Simulation summary

β-lead(II) oxide was studied in r2SCAN+rVV10 shifted to the HSE06 gap, where its na(589 nm) equals 2.57, its nb(589 nm) equals 2.58 and its refractive index at 589 nm for light polarized along c equals 2.69. In the lab, PbO (Pbcm) shows a refractive index of 2.51 (massicot, at 589 nm) and a refractive index of 2.61 (mineral optics).

HfInNiTe2 in Pmna was studied in DFT (r2SCAN), where its mean atomic volume equals 26 Å³/atom.